DFT results

## lithium hexathiohypodiphosphate [P3̄m1, No. 164]
r2SCAN results
bandgap (r2SCAN, SOC not included): 3.06 eV
measured: Li4P2S6 (trigonal P321): band gap = 3.74 eV (powder, diffuse reflectance spectroscopy)

## InRb₅Br₆ [C2/m, No. 12]
r2SCAN results
bandgap (r2SCAN, SOC not included): 3.94 eV

## Rb₁₁O₅Br [C2/m, No. 12]
r2SCAN results
bandgap (r2SCAN, SOC not included): 0.81 eV

## Ba2ScO3F [I4mm]
r2SCAN results
bandgap (r2SCAN, SOC not included): 4.01 eV

## C₁₂H₁₄N₂O₂S₄ [P2₁/c, No. 14]
r2SCAN results
bandgap (r2SCAN, SOC not included): 1.45 eV

## AlGaLi₂S₄ [I4̄, No. 82]
r2SCAN results
bandgap (r2SCAN, SOC not included): 3.99 eV

## calomel (mercury(I) chloride)
r2SCAN results
bandgap (r2SCAN, SOC not included): 2.69 eV
measured: band gap = 3.5 eV

## scandium tantalate [Pnc2, No. 30]
r2SCAN results
bandgap (r2SCAN, SOC not included): 4.15 eV